Task: estimate the DFT (r2SCAN) result for triclinic intermetallic CuAuZn$_{6}$ (P$\bar{1}$).
Answer: calculated bandgap energy 0.00 eV

Task: estimate the hybrid DFT (HSE06) result for rhombohedral TiNb$_{3}$O$_{6}$ (titanium niobium oxide) (R$\bar{3}$).
Answer: calculated bandgap energy 1.37 eV

Q: What does DFT (r2SCAN) give for Y4Mg5 (I4/mmm)?
A: The calculated bandgap energy is 0.00 eV.

Task: estimate the HSEsol result for Cs17Pr18AuS36 (Amm2) (remark: 4f levels left out).
Answer: calculated bandgap energy 2.97 eV

Task: estimate the hybrid DFT (HSE06) result for monoclinic Na$_{2}$O$_{2}$·8H$_{2}$O (C2/c).
Answer: calculated bandgap energy 5.61 eV

Task: estimate the r2SCAN+rVV10 result for orthorhombic Sr$_{5}$Ge$_{2}$P$_{6}$ (Pbam).
Answer: calculated bandgap energy 0.27 eV

Experimentally, Cu2S (phase not stated) has a band gap of 1.21 eV.
Q: What does hybrid DFT (HSE06) give for tetragonal Cu$_{2}$S?
A: The calculated bandgap energy is 1.75 eV.

Q: What does GAM give for tetragonal SrCuRuGe$_{2}$ (strontium copper ruthenium germanide) (I$\bar{4}$m2)?
A: The calculated bandgap energy is 0.00 eV.

Task: estimate the r2SCAN+rVV10 result for trigonal MgScGaCl$_{6}$ (magnesium scandium gallium chloride) (P$\bar{3}$1c).
Answer: calculated bandgap energy 2.89 eV

Measurements on unstrained YVO4 (I41/amd) find a band gap of 3.5 eV (host of activated phosphor).
Q: What does DFT-PBEsol give for YVO4 (P2/c) (on the lattice of InVO4)?
A: The calculated bandgap energy is 2.10 eV.

Task: estimate the DFT (r2SCAN) result for NaBH4 (P42/nmc).
Answer: calculated bandgap energy 6.84 eV

Q: What does hybrid DFT (HSE06) give for orthorhombic Mg(OH)F (Pnma)?
A: The calculated bandgap energy is 6.84 eV.

Task: estimate the HSEsol result for monoclinic MgCdAgInS$_{4}$ (Cm) (+5.4% shear deformation between [001] and [010]).
Answer: calculated bandgap energy 1.42 eV

Task: estimate the DFT (LDA) result for monoclinic Bi$_{2}$S$_{2}$ICl (Pm).
Answer: calculated bandgap energy 1.51 eV

Task: estimate the PBE0 result for HfVF6 (Fm-3m).
Answer: calculated bandgap energy 4.74 eV

Task: estimate the WC result for Sc3RuAg2 (P4/mmm).
Answer: calculated bandgap energy 0.00 eV

Q: What does DD-r2SCANH give for orthorhombic TlIn$_{4}$I$_{4}$Br (Immm)?
A: The calculated bandgap energy is 1.69 eV.

Q: What does DFT (LDA) give for tetragonal Rb$_{2}$ZnGeSe$_{4}$ (P4$_{2}$/mcm)?
A: The calculated bandgap energy is 0.29 eV.

As measured, NbON (P21/c) has a band gap of 2.1 eV (film).
Q: What does evGW0 give for baddeleyite-type NbON (P2$_{1}$/c)?
A: The calculated bandgap energy is 2.54 eV.

Task: estimate the hybrid DFT (HSE06) result for a slab cut parallel to the (10$\bar{1}$0) plane of intermetallic Zr$_{2}$NiZn$_{3}$ (roughly 9 angstroms thick, using the ordered phase's crystallographic axes, outermost zinc atoms replaced by lithium).
Answer: calculated bandgap energy 0.00 eV

Task: estimate the hybrid DFT (HSE06) result for Co2MnSe4 (Fd-3m).
Answer: calculated bandgap energy 1.29 eV

Task: estimate the TASK result for tetragonal BeZnSe$_{2}$ (beryllium zinc selenide) (P$\bar{4}$m2).
Answer: calculated bandgap energy 4.02 eV

Task: estimate the hybrid DFT (HSE06) result for trigonal Sn2Au2PuBa (P-3m1, #164).
Answer: calculated bandgap energy 0.00 eV

Q: What does hybrid DFT (HSE06) give for Ba2Au7Sb (P-4m2)?
A: The calculated bandgap energy is 0.00 eV.

Task: estimate the DFT (r2SCAN) result for monoclinic intermetallic Mg$_{2}$Ru$_{3}$Ga$_{5}$ (C2/c).
Answer: calculated bandgap energy 0.00 eV

Task: estimate the DD-r2SCANH result for monoclinic benzene (C$_{6}$H$_{6}$) (P2$_{1}$/c) (at 1 GPa).
Answer: calculated bandgap energy 6.75 eV

Task: estimate the DFT (r2SCAN) result for monoclinic BaCuGaP$_{2}$ (barium copper gallium phosphide) (P2$_{1}$/c).
Answer: calculated bandgap energy 0.35 eV

Q: What does DFT (r2SCAN) give for orthorhombic Cs$_{3}$Na$_{6}$SbAs$_{2}$O$_{12}$ (I222) (+1.5% shear deformation between [010] and [001])?
A: The calculated bandgap energy is 3.49 eV.

In experiments on WO3 (P21/c), the band gap is 2.75 eV (crystalline).
Task: estimate the GW (G0W0 from r2SCAN) result for pyrochlore-type WO$_{3}$.
Answer: calculated bandgap energy 3.87 eV

Q: What does hybrid DFT (HSE06) give for monoclinic Cs$_{2}$SnSe$_{3}$ (cesium tin selenide) (C2/m)?
A: The calculated bandgap energy is 2.80 eV.

Task: estimate the AM05 result for tetragonal WSiO$_{4}$ (I4$_{1}$md) (in the unit cell of RuWO$_{4}$).
Answer: calculated bandgap energy 0.00 eV

In the lab, TiS3 (P21/m) shows a band gap of 1.3 eV.
Task: estimate the hybrid DFT (HSE06) result for TiS3 (P21/m).
Answer: calculated bandgap energy 1.09 eV